{"compound": "MnVSbO6", "space_group": "Pbcn, no. 60", "system": "at 600 K", "method": "r²SCAN+U", "phonon thermal conductivity along the a axis [W/m·K]": 3.9, "κL along b [W/m·K]": 2.3, "κ_lat (c axis) [W/m·K]": 5.6}
{"compound": "LaRhC2", "space_group": "P41, no. 76", "method": "r²SCAN with spin–orbit coupling", "remark": "The undoped crystal's own electrons and holes change the coefficient by 10 μV/K or more up to 10²⁰ per cm³ at 300 K, up to 10²⁰ at 600 K and up to 10²¹ at 900 K, and the second set's often at heavier doping and lower temperature too. Those values hang on the gap, and on giving electrons and holes the same relaxation time. r2SCAN can close a real gap. HSE06 gives these bands a gap of 0.19 eV", "intrinsic Seebeck coefficient at 300 K with DOS scattering [μV/K]": 24, "intrinsic Seebeck coefficient at 600 K with DOS scattering [μV/K]": 55, "intrinsic Seebeck coefficient at 900 K with DOS scattering [μV/K]": 64}
{"compound": "Ag8CuSn3", "space_group": "P3m1", "method": "HSE06+D3(BJ)", "remark": "doubtful", "DOS within ~0.4 eV of EF [states/eV per atom]": 0.233}
{"compound": "BaSrZnWO6", "space_group": "F-43m", "method": "r2SCAN", "heat of formation [eV per atom]": -2.69}
{"compound": "chromium monosilicide (CrSi)", "space_group": "P213, no. 198", "method": "LDA", "volume [A^3/atom]": 11.6, "experiment": "volume 12.33 Å³/atom (diffraction)"}
{"compound": "Ca3Zn2Ga", "space_group": "P4/mmm, no. 123", "method": "r2SCAN", "C11 [GPa]": 60.5, "C12 [GPa]": 28.1, "C13 [GPa]": 27.2, "C33 [GPa]": 61.3, "C44 [GPa]": 37.9, "C66 [GPa]": 38.4}
{"compound": "Ca2Ir2ZnAl3", "space_group": "Cm, no. 8", "method": "r2SCAN", "bulk resistivity times mean free path along the axis where the product is largest [×10⁻¹⁶ Ω m²]": 74.6}
{"compound": "Si(SeO3)2", "space_group": "Pa-3, no. 205", "method": "r²SCAN+rVV10", "volume [A^3/atom]": 11.9}